First-principles data

antiperovskite Ca<sub>3</sub>GeN was studied in r2SCAN (remark: the magnetic order is undecided), where its net moment equals 0.1 μB per atom.
Within r2SCAN+rVV10, CdP<sub>2</sub>Si (I-42d) is found to have a hole mass in the heaviest direction of 0.55 mₑ, a holes' distance to the next band at their edge of 0.28 eV, an electrons' least distance to the next band, among the states near their edge of 0.67 eV, a holes' least distance to the next band, among the states near their edge of 0.21 eV, a distance from the electrons' edge to the other spin's of 0.00 eV and a distance from the holes' edge to the other spin's of 0.00 eV. Measurements on it find a hole mass of 0.7 m_e (chalcopyrite).
Within r2SCAN+rVV10, C<sub>2</sub>PdRb<sub>2</sub> (Pnnm) is found to have a net moment of 0.0 μB per atom.
cubic BAs (F-43m) (+3% uniaxial strain along [111]) was studied in SCAN, where its calculated smallest direct gap equals 2.990 eV. When unstrained BAs (zinc blende, F-43m) is measured, the smallest direct gap is 4.12 eV (300 K, spectroscopic ellipsometry).
F<sub>2</sub>Gd<sub>3</sub>O<sub>4</sub>Rb (P2<sub>1</sub>/m) was studied in a learned potential, harmonic, on a structure that the potential relaxed and DFT didn't, where its lowest optical phonon at Γ (negative if imaginary) by a learned potential equals 48 cm⁻¹, its highest phonon at Γ without the LO shift by a learned potential equals 614 cm⁻¹, its lowest phonon among the waves that double the cell (negative if imaginary) by a learned potential equals 11 cm⁻¹, its most imaginary phonon (negative, or 0 if there is none) by a learned potential equals 0 cm⁻¹, its top of the phonon spectrum by a learned potential equals 618 cm⁻¹ and its mean phonon frequency by a learned potential equals 254 cm⁻¹.
YB2C2 (Pbam) was studied in r2SCAN, where its volume equals 11 Å³ per atom.
C<sub>2</sub>HfTa (P-3m1) was studied in LDA, where its energy of formation equals -0.4 eV per atom.
Within r2SCAN, AlScSi (Cmcm) is found to have a density of 3.23 g/cm³, an energy above competing phases of 10 meV/atom, a cohesive energy of 4.71 eV/atom and a states at Fermi level of 0.30 per eV per atom.
Within r2SCAN, CNbZr<sub>2</sub> (P6<sub>3</sub>/mmc) is found to have a largest atomic moment of 0.37 μB and a size of the spin polarisation at Fermi level of 0.0 %.
Within PET-OMat-S (machine-learned potential), Ag<sub>2</sub>AuIn (P3m1) (remark: doubtful: it relaxed to a cell whose proportions differ from the given one's by over 8%) is found to have an elastic constant C44 of 28.52 GPa, a Poisson's ratio (Hill average) of 0.406, a longitudinal speed of sound in a polycrystal of 2.757 km/s, a transverse speed of sound in a polycrystal of 1.098 km/s and an elastic Debye temperature of 137.3 K.
Within PBEsol, alpha-GeTe (R3m) (-3% [1-100] uniaxial strain) is found to have a transverse speed of sound in a polycrystal of 2.256 km/s and an elastic Debye temperature of 250.8 K. Experimentally, unstrained GeTe (R3m) has a Debye temperature of 166 K (calorimetric, from liquid-helium-range heat capacity). Experimentally, unstrained GeTe (rhombohedral, R3m) has a transverse speed of sound of 1.959 km/s (ceramic, 300 K, ultrasonic flaw detector).
BN (Fmm2) (under an applied pressure of 2 GPa) was studied in HSE06@PBE, where its calculated smallest direct gap equals 5.913 eV. In the lab, BN (hexagonal (h-BN), P63/mmc) shows a smallest direct gap of 6.4 eV (film, 300 K, photocurrent spectroscopy).